When Y2Cu3Ga6 (space group P-62m) is calculated with r2SCAN meta-GGA, the modulus of rigidity is 35.2 GPa, the E-modulus is 93.9 GPa, the Poisson's ratio is 0.33, the density is 6.77 g/cm3, the bulk modulus of elasticity is 93.9 GPa and the elastic anisotropy (universal index) is 0.29. When Pd6BiSe2 (space group I4mm) is calculated with r2SCAN meta-GGA, the modulus of rigidity is 16 GPa and the E-modulus is 45 GPa. When SmScSi (space group I4/mmm) is calculated with r2SCAN meta-GGA, the modulus of rigidity is 51.3 GPa, the E-modulus is 125 GPa, the Poisson's ratio is 0.22, the density is 5.20 g/cm3, the bulk modulus of elasticity is 74.5 GPa and the elastic anisotropy (universal index) is 0.25. When perovskite DyGaO3 is calculated with r2SCAN meta-GGA, the modulus of rigidity is 95.4 GPa, the E-modulus is 248 GPa, the Poisson's ratio is 0.30, the density is 8.51 g/cm3, the bulk modulus of elasticity is 204 GPa and the elastic anisotropy (universal index) is 0.18. We ran r2SCAN meta-GGA on MgGa2GeO6 (space group R3) and found that its modulus of rigidity is 106 GPa and its E-modulus is 274 GPa. When LiN3O4·2H2O (space group C2/c) is calculated with r2SCAN+rVV10, the modulus of rigidity is 12.0 GPa, the E-modulus is 30.9 GPa, the Poisson's ratio is 0.28, the density is 1.92 g/cm3, the bulk modulus of elasticity is 21.7 GPa and the elastic anisotropy (universal index) is 1.9. When VFe3Si2 (space group P-3m1) is calculated with r2SCAN meta-GGA, the modulus of rigidity is 143 GPa and the E-modulus is 357 GPa. When SnSb3Te6 (space group Cm) is calculated with r2SCAN+rVV10, the modulus of rigidity is 15.1 GPa, the E-modulus is 39.1 GPa, the Poisson's ratio is 0.30, the density is 6.39 g/cm3, the bulk modulus of elasticity is 30.3 GPa and the elastic anisotropy (universal index) is 1.0. We ran r2SCAN meta-GGA on Mn4Fe8GeSi3 (space group R-3m) and found that its modulus of rigidity is 130 GPa and its E-modulus is 324 GPa. When Y5Rh2Ag (space group I4/mcm) is calculated with r2SCAN meta-GGA, the modulus of rigidity is 17.1 GPa, the E-modulus is 47.1 GPa, the Poisson's ratio is 0.38, the density is 6.33 g/cm3 and the bulk modulus of elasticity is 64.3 GPa. When GaAl(BO3)2 (space group R-3) is calculated with r2SCAN meta-GGA, the modulus of rigidity is 134 GPa, the E-modulus is 334 GPa, the Poisson's ratio is 0.25, the density is 4.32 g/cm3, the bulk modulus of elasticity is 214 GPa and the elastic anisotropy (universal index) is 0.45. As measured, NdPO4 (P21/c) has a shear modulus of 61 GPa (polycrystal), a Young's modulus of 164 GPa (polycrystal), a density of 5.43 g/cm³ (monazite, natural mineral, calculated from cell) and a bulk modulus of 127 GPa (polycrystal). We ran r2SCAN meta-GGA on monazite-(Nd) (NdPO4) and found that its modulus of rigidity is 62.2 GPa, its E-modulus is 160 GPa, its Poisson's ratio is 0.29, its density is 5.39 g/cm3, its bulk modulus of elasticity is 124 GPa and its elastic anisotropy (universal index) is 0.50.